Computed values

Calculations on dhcp Pd (under uniaxial strain of +0.8% in the [11-20] direction) with GFN1-xTB (tight binding) yield a cell volume per atom of 15.9 Å3/atom. Experimentally, unstrained Pd (Fm-3m) has a volume of 14.71 Å³/atom (diffraction). Calculations on Ti3PdAl4 (P4/mmm, No. 123) with DFT (r2SCAN) yield a cell volume per atom of 15.6 Å3/atom. With DFT (r2SCAN), we obtain for ScTa2B6 (P6/mmm, No. 191) a cell volume per atom of 9.2 Å3/atom. With r²SCAN+rVV10, we obtain for Ba2Pd3InSb4 (P-4m2, No. 115) a cell volume per atom of 25.4 Å3/atom. Calculations on Ba10Y5Cu15O34 (P-1) with DFT (r2SCAN) yield a cell volume per atom of 13.6 Å3/atom. With r²SCAN+rVV10, we obtain for LaSnTe (P4/nmm, No. 129) a cell volume per atom of 31.4 Å3/atom. Calculations on Mg8CuAu2 (C2/m, No. 12) with DFT (r2SCAN) yield a cell volume per atom of 19.2 Å3/atom. With r²SCAN+rVV10, we obtain for CmCl5 (P-1, No. 2) a cell volume per atom of 29.4 Å3/atom. Calculations on NiRh3O8 (Immm, No. 71) with DFT (r2SCAN) yield a cell volume per atom of 10.1 Å3/atom. With PET-OMat-S (machine-learned potential), we obtain for MoRh4 (I4/mmm) a cell volume per atom of 14.4 Å3/atom. With r²SCAN+U, we obtain for Ni2TiSi2O8 (C2/m, No. 12) a cell volume per atom of 9.8 Å3/atom. Calculations on LaRuAsF (P4/nmm, No. 129) with DFT (r2SCAN) yield a cell volume per atom of 17.9 Å3/atom.